When the (011) surface of Ti3B4 (Immm) (ending in half a plane of Ti over Ti and B) is calculated with r²SCAN, the shift of the outer Ti atoms toward the vacuum, relative to the slab midplane is -0.17 angstrom.
When CuCsS4(0 0 1) surface (P212121, no. 19) (top layer Cs, then S, from the bulk band edges) is calculated with r²SCAN+rVV10, the valence band maximum below the vacuum level is 3.89 eV.
We ran HSE on ZnMgO2 (R-3m, no. 166) and found that its calculated minimum direct band gap is 4.83 eV, its theoretical density is 5.31 g/cm^3 and its energy relative to competing phases is 64 meV/atom. Experiment gives ZnMgO2 (alloy, P63mc) a band gap of 4.5 eV (film).
We ran r²SCAN on InRh4Sr2As3 (P-4m2, no. 115) and found that its σ_abs/V for a small spherical nanoparticle in water at λ = 400–700 nm is 25 μm²/μm³ and its σ_abs/V for a small spherical nanoparticle in water at λ = 700–1350 nm is 5.8 μm²/μm³.
When Mn2FeCoNi2 (P3m1) (+4.5% shear strain between [11-20] and [1-100]) is calculated with PBEsol+DMFT, the largest persistent d-electron local moment in the paramagnet is 3.465 μ_B and the largest instantaneous d-electron local moment is 3.637 μ_B.
We ran r²SCAN, with independent particles on Re4BaB4 (P42/n, no. 86) and found that its extinction coefficient k of the film at 193 nm is 2.02, its film n at 193 nm is 1.99 and its thickness giving an optical density (OD) of 3 at a wavelength of 193 nm is 52 nm.
When UInSr2S6 (R3, no. 146) is calculated with r²SCAN+rVV10, the largest sphere-integrated spin magnetisation is 1.18 μ_B.
When C20H10La2O18 (P-1, no. 2) is calculated with r²SCAN+rVV10 shifted to the HSE06 gap, the long-wavelength limit of the optical refractive index n_∞ is 1.77, the optical permittivity ε_opt is 3.15, the refractive index at 589 nm is 1.82, the Δn (long-wavelength limit) is 0.262, the birefringence at a wavelength of 589 nm is 0.300 and the Abbe number V_d is 22.
When V3Ti (Fm-3m, no. 225) is calculated with r²SCAN, the near-Fermi-level density of states (DOS, window half-width ≈ 0.4 eV) is 1.722 states/eV per atom.
When SnAgCs2Cl6 (I4/mmm, no. 139) is calculated with r²SCAN+rVV10, the DOS(E_F) (with SOC) is 0.13 per eV per atom.
When IrO3 (R-3c, no. 167) is calculated with r²SCAN, the worst-axis resistivity scaling figure of merit ρ_0 × λ is 16.4 ×10⁻¹⁶ Ω m².
When tetragonal scheelite BiVO4 (I41/a) is calculated with B3LYP, the a-axis length is 5.160 angstrom and the lattice parameter c is 11.781 angstrom. As measured, BiVO4 (I41/a) has a = 5.147, c = 11.722 Å (tetragonal scheelite type).
When AuBiBaSe3 (P21/m, no. 11) is calculated with r²SCAN+rVV10 shifted to the HSE06 gap, the long-wavelength limit of the optical refractive index n_∞ is 3.05, the optical permittivity ε_opt is 9.31, the refractive index at 589 nm is 3.53, the Δn (long-wavelength limit) is 0.134, the birefringence at a wavelength of 589 nm is 0.164 and the threshold energy for direct absorption of 1 per micrometer is 1.38 eV.
When Tl2GeSe2S (C2/m, no. 12) is calculated with r²SCAN+rVV10, the energy offset between the first and second valence bands is 0.04 eV.
When GaIn3P2Sb2 (Cm, no. 8) is calculated with HSE, the calculated direct band gap is 0.331 eV.
We ran GGA-PBEsol on GaMn2Hf3N (Fd-3m, no. 227) and found that its shear modulus is 91 GPa and its Young's modulus is 232 GPa.
When HfNiAsO6 (P42nm, no. 102) is calculated with r²SCAN+U, the magnitude of the Hf quadrupole coupling constant is 1407 MHz, the highest nuclear quadrupole resonance frequency of hafnium is 301 MHz, the EFG V_zz (As) is 4.61 ×10²¹ V/m², the EFG asymmetry parameter η at the As site is 0.75, the magnitude of the As quadrupole coupling constant is 34.7 MHz and the highest nuclear quadrupole resonance frequency of arsenic is 18.9 MHz.
We ran r²SCAN on CaK2P4O12 (I-4, no. 82) and found that its EFG V_zz (K) is -2.60 ×10²¹ V/m², its EFG asymmetry parameter η at the K site is 0.02, its magnitude of the K quadrupole coupling constant is 3.79 MHz, its highest nuclear quadrupole resonance frequency of potassium is 1.90 MHz, its EFG V_zz (Ca) is 1.17 ×10²¹ V/m² and its EFG asymmetry parameter η at the Ca site is 0.00.
When RhY2K3O6 (C2/m, no. 12) is calculated with r²SCAN shifted to the HSE06 gap, the threshold energy for direct absorption of 1 per micrometer is 3.85 eV, the calculated onset–gap separation (E_onset − E_gap) is 0.09 eV, the threshold energy for direct absorption of 10 per micrometer is 3.93 eV, the direct optical absorption coefficient α at λ = 589 nm is 0.00 per μm and the η_max of an ideal 0.5 μm thick solar cell (direct transitions only) is 0.2 %.
When MoTe2/WSi2N4 bilayer is calculated with r²SCAN+rVV10 with HSE06 band edges (remark: this method failed a lab check: barrier for holes), the valence band offset (WSi2N4 relative to MoTe2) is -0.666 eV.
We ran r²SCAN on GaZr2P3O12(10-14) surface (R-3c, no. 167) (top layer ZrO2, then O) and found that its shift of the outer Zr atoms toward the vacuum, relative to the slab midplane is -0.31 angstrom and its shift of the outer O atoms toward the vacuum, relative to the slab midplane is 0.15 angstrom.
When I4/mmm La2O2Te(101) on top of I4/mmm Ba4As2O(101) is calculated with r²SCAN+rVV10 with HSE06 band edges, the valence band offset (La2O2Te relative to Ba4As2O) is -0.70 eV and the conduction band offset (La2O2Te relative to Ba4As2O) is 0.78 eV.
When RbDy(SO4)2 (Pnna) (at 300 K) is calculated with r²SCAN, the median MFP of heat-carrying phonons is 17 nm, the median speed of heat-carrying phonons is 2.0 km/s and the median relaxation time of heat-carrying phonons is 8.1 ps.
We ran r²SCAN on NiDySi2 (Cmcm, no. 63) and found that its CIE 1976 lightness is 75, its colour parameter a* is 0.00, its CIELAB yellow-blue coordinate b* is 3 and its C* (CIELAB color) is 3.
We ran BEEF-vdW on auricupride (AuCu3) and found that its elastic tensor component C33 is 152 GPa, its elastic tensor component C44 is 58.8 GPa and its elastic tensor component C66 is 58.8 GPa. In experiments on it, the C44 is 68 GPa (L1_2, single crystal, 298 K).
When TlMgI3 (P21/m, no. 11) is calculated with HSE, the calculated band-gap energy is 3.24 eV.
We ran r²SCAN+rVV10 on 4H-PbI2 and found that its nearest-neighbour Pb–I distance is 3.24 angstrom.
When Cd substituting for In in Sc3InGaN5 (R3m) (1 in 4) is calculated with r²SCAN, the a-axis length is 3.177 angstrom, the lattice parameter c is 38.66 angstrom, the mean dopant–neighbour distance over the 6 closest atoms is 2.368 angstrom and the atomic volume change ΔΩ/Ω_0 is 0.357 %.
When hole transport in Ag2GeF6 (P21/c, no. 14) is calculated with HSE06 + spin-orbit coupling (remark: The holes are so heavy that they may hop rather than move in bands, which the calculation assumes), the peak τ-scaled power factor σS²/τ at 300 K is 2.4 ×10¹⁰ W/(m K² s), the peak τ-scaled power factor σS²/τ at 600 K is 2.1 ×10¹⁰ W/(m K² s) and the peak τ-scaled power factor σS²/τ at 900 K is 1.8 ×10¹⁰ W/(m K² s).
We ran r²SCAN on Co5SiB2 (I4/mcm) and found that its interband imaginary permittivity ε″ at 0.5 eV is 50, its interband imaginary permittivity ε″ at 0.75 eV is 46, its interband imaginary permittivity ε″ at 1 eV is 41, its interband imaginary permittivity ε″ at 1.25 eV is 26, its interband imaginary permittivity ε″ at 1.5 eV is 23 and its interband imaginary permittivity ε″ at 2 eV is 21.
When InCu2Tb2 (P4/mbm, no. 127) is calculated with r²SCAN, the formation energy per atom is -0.45 eV/atom.
When RbAgTiBr6 (P312) is calculated with r²SCAN+rVV10, the calculated band-gap energy is 1.06 eV.